Ba2ErSbO6 (cubic double perovskite, Fm-3m, 40 atoms per cell) | measured | cell volume V 591.9 Å³, or 14.80 Å³ per atom
Al2HgS4 (I-42m, Z = 2) | measured | cell volume V 309 Å³, or 22.07 Å³ per atom
LuB4 (P4/mbm, 20 atoms per cell) | measured | cell volume V 196.7 Å³, or 9.84 Å³ per atom
SnZn2O4 (H1_1 (spinel type), Fd-3m, 56 atoms per cell, diffraction) | measured | cell volume V 647.2 Å³, or 11.56 Å³ per atom